Calculations on Y<sub>6</sub>CO<sub>5</sub> [C2/m, No. 12] with r²SCAN yield a D(E<sub>F</sub>) of 0.26 per eV per atom.
Calculations on intermetallic Ti<sub>3</sub>Rh<sub>6</sub>FeCo<sub>2</sub> [C2/m, No. 12] with BLYP (remark: not the ground state; doubtful: it includes the strain energy of another functional's geometry) yield an alloy formation enthalpy from the P4/mmm parent compounds TiRh<sub>2</sub>Co and TiRh<sub>2</sub>Fe of -2.420 meV atom⁻¹.
Calculations on Zr2Te4O11Br2 [P-1] with r2SCAN+rVV10 yield a stiffness coefficient c<sub>11</sub> of 111 GPa, a stiffness coefficient c<sub>12</sub> of 24.7 GPa, a stiffness coefficient c<sub>13</sub> of 30.7 GPa, a stiffness coefficient c<sub>22</sub> of 39.4 GPa, a stiffness coefficient c<sub>23</sub> of 20.0 GPa and a stiffness coefficient c<sub>33</sub> of 119 GPa.
Calculations on Zr<sub>2</sub>CAs [P6<sub>3</sub>/mmc, No. 194] with Meep, on r2SCAN+rVV10 yield an extinction ratio of the wire grid at 248 nm of 31.7 dB and a wire-grid polarizer transmittance at 248 nm of 44 %.
Calculations on gittinsite (CaZrSi<sub>2</sub>O<sub>7</sub>) with r²SCAN yield a Pugh ratio (K/G) of 2.24, a longitudinal sound velocity v<sub>L</sub> of 8.04 km/s, a transverse elastic wave velocity v<sub>t</sub> of 4.25 km/s, a v<sub>m</sub> of 4.76 km/s, a Θ<sub>D</sub> of 611 K and a κ<sub>min</sub> of 1.7 W/m·K.
Calculations on the barium gallium fluoride BaGaF<sub>6</sub> [R-3m, No. 166] with r²SCAN yield a d ln μ/d ln V of the magnetic moment μ of 0.06 and a modulus of hydrostatic compression of 60.9 GPa.
With r2SCAN+rVV10, we obtain for C11H14Cl2O [P21] an E(VB) − E(VB−1) of 0.00 eV.
With PBEsol + spin-orbit coupling, we obtain for intermetallic Ba<sub>2</sub>Bi [I4/mmm, No. 139] a superconducting pairing gap of 0.081 meV, a London magnetic penetration depth of 130 nm, a coherence length in the superconducting state of 480 nm, a Sommerfeld constant γ including the electron-phonon factor (1 + λ) of 7.2 mJ/(K² mol of formula units), a density of states at the Fermi level for both spins of 0.67 per eV per atom and a Drude plasma frequency of 1.8 eV.
With the learned potential PET-MAD, at its own relaxed structure and not DFT's, we obtain for CaGa<sub>2</sub>GeN<sub>4</sub> [P2<sub>1</sub>, No. 4] a MLIP-relaxed volume of 12.63 A^3/atom, a formation energy from a machine learning potential at its own optimized geometries of -0.621 eV atom⁻¹ and a ΔE<sub>MLIP</sub> vs. competing phases (all phases MLIP-relaxed) of 105 meV atom⁻¹.
With SevenNet-0 (machine-learned potential), we obtain for VRh [Cmmm] (+4.5% biaxial strain in the (100) plane, other dimensions held) a lowest optical phonon frequency at Γ (imaginary shown as negative) of 69.19 cm^-1.
With r²SCAN, we obtain for the rubidium sodium indium fluoride RbNa<sub>2</sub>InF<sub>6</sub> [R3, No. 146] an electron effective mass in the ab plane of 0.63 m_0 and a conduction-band effective mass along c of 0.64 m_0.
When WO3 (P4/nmm) is measured, the volume is 13.83 Å³/atom (diffraction). Calculations on WO<sub>3</sub> (tungstia) [P4/nmm, No. 129] with HSE06 yield a cell volume per atom of 14 A^3/atom.
Calculations on the O 1s core level of Ba2CuSi2O7 [P-421m] with HSE06 yield a binding energy E<sub>B</sub> (E<sub>VBM</sub> = 0) of 527.24 eV.
With r²SCAN, we obtain for the cerium lead hydride Ce<sub>2</sub>PbH<sub>2</sub> [I4/mmm, No. 139] a ħω_p of 1.44 eV, a root-mean-square Fermi velocity of 2.61 ×10⁵ m/s, a resistivity–mean free path product (ρλ) of 67.6 ×10⁻¹⁶ Ω m², an ω<sub>p</sub>,min of 1.33 eV, a maximum plasma energy ħω_p of 1.64 eV and a ρ<sub>0λ</sub> along the best axis of 59.8 ×10⁻¹⁶ Ω m².
Calculations on InB<sub>5</sub>O<sub>8</sub>(OH)<sub>2</sub> [C2, No. 5] with r²SCAN yield a static relative permittivity of 8.
With r²SCAN, we obtain for intermetallic Ba<sub>3</sub>CaPb<sub>2</sub> [Ibam, No. 72] an E<sub>hull</sub> of 56 meV atom⁻¹, an E<sub>coh</sub> per atom of 3.01 eV atom⁻¹, a ρ of 5.45 g/cm³ and an E<sub>form</sub> (SOC) of -0.728 eV atom⁻¹.
With r²SCAN, we obtain for intermetallic HfTiFe<sub>8</sub>Zn<sub>2</sub> [P-4m2, No. 115] (1:1 superlattice) (remark: doubtful: differences from other cells or methods may come from unequal k-meshes, smearings or other settings) a highest spin magnetic moment among all atomic sites of 2.017 Bohr magnetons.
Calculations on intermetallic CoGa<sub>3</sub> [Cmcm, No. 63] with r²SCAN yield an ε″ (interband, 0.5 eV) of 23, an ε″ (interband, 0.75 eV) of 40, an ε″ (interband, 1 eV) of 33, an ε″ (interband, 1.25 eV) of 34, an ε″ (interband, 1.5 eV) of 28 and an ε″ (interband, 2 eV) of 39.
With r2SCAN+rVV10, we obtain for the gold iridium iodide AuIrI<sub>4</sub> [C2/c, No. 15] an Au 5d electron count per atom (filled states) of 9.7, a centroid of the occupied Au 5d PDOS (E<sub>VBM</sub> = 0) of -2.83 eV, an Ir 5d electron count per atom (filled states) of 7.9, a centroid of the occupied Ir 5d PDOS (E<sub>VBM</sub> = 0) of -2.28 eV, an I 5p electron count per atom (filled states) of 5.1 and a centroid of the occupied I 5p PDOS (E<sub>VBM</sub> = 0) of -2.72 eV.
With HSE06+BSE, we obtain for Pb<sub>2</sub>H<sub>2</sub>O<sub>2</sub>ClBr [P3m1, No. 156] a R(589 nm) of 17.26 % and an optical constant n at 589 nm of 2.421.
With r2SCAN+U and HSE06, we obtain for CaFe<sub>4</sub>(PO<sub>4</sub>)<sub>4</sub> [P1, No. 1] an electronic part of the relative permittivity (ε<sub>el</sub>) of 2.60, an ε<sub>ionic</sub> of 3.84, an optical index n of 1.61, a Δn of 0.060, a sub-bandgap reflectance of 0.055 and a clamped-ion polarisability of 31.9 Å³ per formula unit.
With r²SCAN, we obtain for intermetallic LaRhCuSn<sub>2</sub> [P2<sub>1</sub>/m, No. 11] a ρλ figure of merit along the worst transport axis of 22.6 ×10⁻¹⁶ Ω m².
With r²SCAN, we obtain for RbNa(O2)2 [P-1] a heat of formation of -0.9 eV atom⁻¹.
Calculations on intermetallic Ba<sub>2</sub>IrPd<sub>3</sub>Sn<sub>4</sub> [P-4m2, No. 115] with r²SCAN yield a real part of the relative permittivity at 633 nm of -7.0 and an Im(ε) at 633 nm of 12.